First-principles data

r2SCAN run on Ca4Al6CrO16 (I-4) finished: band gap pressure coefficient = 24.1 meV/GPa, calculated band gap volume deformation potential = -1.88 eV, calculated volume deformation potential of the minimum direct band gap = -1.88 eV, bulk modulus = 78.0 GPa
r²SCAN with HSE06 band edges run on Hf7ZrO16 (P-1) (remark: only lower bounds) finished: Fermi-level limit for hole doping measured upward from the top of the valence band = 0.92 eV, n-type doping limit (E_CBM − EF) = 0.00 eV
r2SCAN run on HfRhAl₂ intermetallic (#63) finished: g(EF) = 0.46 per eV per atom
WC run on chalcopyrite MgN₂Si, under uniaxial strain of +1.5% in the [110] direction finished: calculated lowest direct bandgap = 3.575 eV; vs observed: MgN2Si (Pna21): smallest direct gap 6.35 eV (film, optical transmittance)
r2SCAN run on copper indium sulfide (CuIn₅S₈) (#5) finished: ω_max = 355 cm^-1, frequency of the highest longitudinal optical (LO) mode at the Γ point = 355 cm^-1, centroid of the phonon DOS = 191 cm^-1, Debye temperature from the mean lattice vibrational frequency = 367 K, largest frequency gap in the phonon band structure = 58 cm^-1, energy of zero-point lattice vibrations = 35.6 meV/atom
r²SCAN+rVV10 run on Ge₂Rb₂S₅ (#15) finished: valence-band hole effective mass at an angle of 8° to a = 2.4 m_e, hole effective mass along [010] = 3.0 m_e, hole mass 8° off the ab-plane normal = 9.0 m_e
r2SCAN run on calcium rhodium hydride (Ca₄Rh₃H₁₂) (#229) finished: Drude plasma frequency = 4.75 eV, rms electron group velocity at EF = 8.27 ×10⁵ m/s, ρ0λ product = 18.6 ×10⁻¹⁶ Ω m²
r²SCAN+rVV10 run on SmAsTe (Pnma) finished: formation energy = -1.44 eV atom⁻¹
r2SCAN run on YAuGe (P-62m) finished: calculated bandgap energy = 0.00 eV; vs observed: YAuGe (P63mc): band gap 0 eV (a metal, no gap)
r2SCAN run on Ti₆IrPt intermetallic (#200) finished: mean atoms-in-molecules (AIM) charge on Ti = 0.96 e, mean atoms-in-molecules (AIM) charge on Ir = -2.96 e, mean atoms-in-molecules (AIM) charge on Pt = -2.78 e
PBEsol run on Al₃AsBP₃ (#156) finished: lowest zone-center optical phonon frequency (negative if imaginary) = 65.80 cm^-1
PBEsol run on NiAl₃ intermetallic (#47), -1.6% (001) biaxial strain finished: lowest zone-center optical phonon frequency (negative if imaginary) = 133.1 cm^-1
r2SCAN run on calcium chromium nitride (Ca₇CrN₆) (#60) finished: EFG Vzz (Cr) = 1.01 ×10²¹ V/m², asymmetry parameter of the electric field gradient at Cr = 0.97, Cr NQCC (absolute value) = 3.67 MHz, position of the highest-frequency peak in the chromium NQR spectrum = 2.10 MHz
r²SCAN and HSE06 run on lanthanum scandium iridium oxide (LaScIrO₆) (#163) finished: electronic part of the relative permittivity (εel) = 5.30, ionic contribution to the dielectric constant = 19.4, refractive index (RI) = 2.30, double refraction = 0.194, below-gap reflectance = 0.155, optical polarizability = 17.6 Å³ per formula unit
r²SCAN + spin-orbit coupling run on C₄H₁₄F₅N₂Sc (#72), p-type carriers (remark: The holes are so heavy that they may hop rather than move in bands, which the calculation assumes) finished: S (600 K, doping 1e+18 cm⁻³) = 807 uV/K, S (600 K, doping 1e+19 cm⁻³) = 609 uV/K, S (600 K, doping 1e+20 cm⁻³) = 410 uV/K, S (600 K, doping 1e+21 cm⁻³) = 211 uV/K
r2SCAN run on GeO₆SeSr (#149) finished: basal-plane hole effective mass = 8.8 m_e, mh* along c = 6.8 m_e
HSE06 + spin-orbit coupling run on Ge2TeSe (Pm), holes finished: (PF/τ)_max (300 K) = 13 ×10¹⁰ W/(m K² s), (PF/τ)_max (600 K) = 44 ×10¹⁰ W/(m K² s), (PF/τ)_max (900 K) = 80 ×10¹⁰ W/(m K² s)
r²SCAN+U run on Co₃Ga₄O₂₄P₆ (#2) (remark: the magnetic order is undecided) finished: total magnetic moment per atom = 0.08 μ_B/atom
HSE06 run on C₁₄H₁₆ClNO₂ (#4) finished: calculated direct gap Eg^dir = 5.37 eV, calculated band gap including spin-orbit coupling = 5.32 eV
r²SCAN+U run on strontium cobalt rhodium oxide (SrCoRhO₆) (#1) finished: hull distance = 84 meV/atom, ρ_calc = 4.90 g/cc
PBEsol run on SnAu2InSb2 (P-4m2) finished: Drude plasma energy ħω_p averaged over directions = 5.462 eV, unscreened plasma energy in the basal plane = 5.418 eV, Drude ħω_p (c-axis component) = 5.548 eV, ρ0λ averaged over transport directions = 13.26 10⁻¹⁶ Ω m², bulk resistivity × MFP, basal plane = 13.05 10⁻¹⁶ Ω m², bulk resistivity × MFP, c direction = 13.71 10⁻¹⁶ Ω m²
optB88-vdW run on barium rhodium antimonide (BaRh₂Sb) (#166) finished: average volume per atom = 24.8 Å3/atom
r²SCAN+rVV10 run on F-43m CdSe(110) on I-42d CuAlTe2(110) (remark: this method missed its lab check) finished: Ec(CdSe) - Ec(CuAlTe₂) = -1.79 eV
r²SCAN+rVV10 run on CaYBiSe4 (P2/m), at 600 K finished: lattice thermal conductivity along the a axis within a single 100 nm grain = 1.3 W/(m·K), lattice contribution to the thermal conductivity along b within one grain of size 100 nm = 1.8 W/(m·K), c-axis lattice thermal conductivity of a single 100 nm grain = 1.0 W/(m·K)